r²SCAN+rVV10 predicts that InSb2Te4 (Cmcm, #63) has an In 5s contribution to N(E_F) in states per eV per In atom of 0.47, an In 5p contribution to N(E_F) in states per eV per In atom of 0.12, a Sb 5s contribution to N(E_F) in states per eV per Sb atom of 0.064, a Sb 5p contribution to N(E_F) in states per eV per Sb atom of 0.20, a Te 5s contribution to N(E_F) in states per eV per Te atom of 0.020 and a Te 5p contribution to N(E_F) in states per eV per Te atom of 0.35. r2SCAN predicts that RuPdIn2 (P4/mmm, #123) has a Ru 4d contribution to N(E_F) in states per eV per Ru atom of 0.38, a Pd 4d contribution to N(E_F) in states per eV per Pd atom of 0.14, an In 5s contribution to N(E_F) in states per eV per In atom of 0.020 and an In 5p contribution to N(E_F) in states per eV per In atom of 0.16. r2SCAN gives Ti2NiAu (P4mm) a bulk resistivity at room temperature of 24.4 uOhm cm. r²SCAN with spin–orbit coupling predicts that SrAu2SnSe4 (I222, #23) (remark: The undoped crystal's own electrons and holes change the coefficient by 10 μV/K or more up to 10¹⁸ per cm³ at 900 K, and the second set's often at heavier doping and lower temperature too. Those values hang on the gap, and on giving electrons and holes the same relaxation time. r2SCAN usually makes a gap too narrow. HSE06 gives these bands a gap of 1.28 eV) has an intrinsic Seebeck coefficient at 600 K of -13 uV/K and an intrinsic Seebeck coefficient at 900 K of 111 uV/K. r²SCAN shifted to the HSE06 gap predicts that Bi3AsO7 (P-1, #2) has a RI at 589 nm (vibration direction 23° from a) of 2.33, a refractive index at 589 nm in a direction 43° from the b axis of 2.37 and a n at 589 nm along the indicatrix axis 7° from the crystallographic c axis of 2.43. r2SCAN predicts that Cu3Ag2Al8 (Cmmm) has a plasma frequency of 6.45 eV, an rms band velocity at the Fermi level of 10.8 ×10⁵ m/s, a ρλ of 13.4 ×10⁻¹⁶ Ω m², an ω_p,min of 5.75 eV, a maximum plasma frequency of 6.92 eV and a resistivity × MFP along the best axis of 11.7 ×10⁻¹⁶ Ω m². PBEsol gives Mg4Sc4ZnAg (Cmmm) (remark: doubtful: it relaxed to a cell whose proportions differ from the given one's by over 8%) a lowest zone-centre optic mode frequency (negative when imaginary) of 51.86 cm⁻¹. r²SCAN with spin–orbit coupling predicts that Sr8Cu3In4N5 (Immm, #71) (remark: The undoped crystal's own electrons and holes change the coefficient by 10 μV/K or more up to 10²⁰ per cm³ at 300 K, up to 10²⁰ at 600 K and up to 10²¹ at 900 K, and the second set's often at heavier doping and lower temperature too. Those values, of which some even have their sign reversed, hang on the overlap, and on giving electrons and holes the same relaxation time. r2SCAN can close a real gap) has a S_a (undoped, 300 K) of -11 uV/K, a S_a (undoped, 600 K) of -4 uV/K, a S_a (undoped, 900 K) of 9 uV/K, an intrinsic Seebeck coefficient along the b axis at 300 K of 67 uV/K, an intrinsic Seebeck coefficient along the b axis at 600 K of 54 uV/K and an intrinsic Seebeck coefficient along the b axis at 900 K of 24 uV/K. HSE06 gives SrLaAg2Sb2 (P-3m1, #164) (cell parameters taken from SrLaPd2Sb2) an average DOS within approximately ±0.2 eV of the Fermi level of 0.305 states/eV per atom. rVV10 gives C6H16Cu2N2O12 (P-1, #2) (under 1 GPa pressure) an average volume per atom of 8.7 Å³ per atom. When C6H16Cu2N2O12 (P-1) at ambient pressure is measured, the volume is 9.22 Å³/atom (293 K, diffraction). r2SCAN gives AgPdO2 (I4122) an E_hull of 68 meV atom⁻¹, a cohesive energy (E_coh) of 3.53 eV per atom and a calculated density of 7.58 g/cm3. r2SCAN gives Hf2Mn (Cmcm, #63) a saturation magnetisation μ_0M_s of 0.65 T and a DOS spin polarization at E_F of -1 %. r2SCAN gives Nb4RuPt3 (Pmmm, #47) a Nb 4d orbital occupancy per atom of 4.2, a barycentre of the filled part of the Nb 4d band referenced to the Fermi energy of -2.49 eV, a Ru 4d orbital occupancy per atom of 7.3, a barycentre of the filled part of the Ru 4d band referenced to the Fermi energy of -2.39 eV, a Pt 5d orbital occupancy per atom of 8.8 and a barycentre of the filled part of the Pt 5d band referenced to the Fermi energy of -4.14 eV. HSE06 predicts that RbK2CdH5 (I4/mcm, #140) has a calculated smallest direct gap of 4.38 eV and a calculated fundamental gap including spin–orbit effects of 4.32 eV. r²SCAN with HSE06 band edges gives an O monovacancy in CuNbO3 (C2/m, #12) (4i, frac. coords. 0.13 0 0.44, growth conditions minimizing the defect's E_form) (remark: further charges may be stable) a defect formation enthalpy with the Fermi energy at midgap of 2.61 eV. r²SCAN+D4 predicts that Ca4GdO(BO3)3 (Cm, #8) (remark: in its own antiferromagnetic order) has a magnetization M of 0.00 μ_B/atom. r2SCAN gives TaVAl2 (I4/mmm, #139) a width of the energy range where the principal components of Re ε differ in sign of 0.00 eV and a mean ε2 over 800–2500 nm (interband only, no Drude term) of 43. r2SCAN gives HoCuS2 (Pnma, #62) an electron effective mass for density of states calculations of 2.1 m_e, an effective conduction band density of states (300 K) of 7.6e+19 per cm³, an energy separation between the two lowest conduction bands of 0.00 eV, an effective mass of a hole (m*_h) of 1.1 m_e, a hole DOS effective mass of 1.1 m_e and a VB effective density of states at 300 K of 3e+19 per cm³. r²SCAN+rVV10 with HSE06 band edges predicts that a Ge monovacancy in AgInGeTe4 (I-4, #82) (remark: further charges may be stable) has a number of singly occupied orbitals in the +2 charge state of 0.00, a number of singly occupied orbitals in the 0 charge state of 0.00, a number of singly occupied orbitals in the -1 charge state of 1 and a number of singly occupied orbitals in the -3 charge state of 1. HSE06 gives a neutral In-on-Ti antisite in Hf2TiInN (P4/mmm) (30-atom cell) a calculated energy gap between occupied and unoccupied states of 0.000 eV. r2SCAN predicts that Rh2Zn3 (P4/m, #83) has an electric field gradient V_zz at Rh of -2.60 ×10²¹ V/m² and a (V_xx − V_yy)/V_zz at the Rh site of 0.04. HSE06 gives BaAu2GaGe (I-4m2, #119) (-2.25% biaxial strain in (110), no Poisson relaxation) a lowest zone-centre optic mode frequency (negative when imaginary) of 56.57 cm⁻¹. r²SCAN with spin–orbit coupling gives Zr2FeIr2CuAl2 (P-4m2, #115) a magnetic anisotropy energy density of 2.09 MJ/m³ and a magneto-crystalline anisotropy energy E_MCA of 1.6 meV per magnetic atom. r2SCAN predicts that BaNiSn (C2/m) has a calculated band gap of 0.00 eV.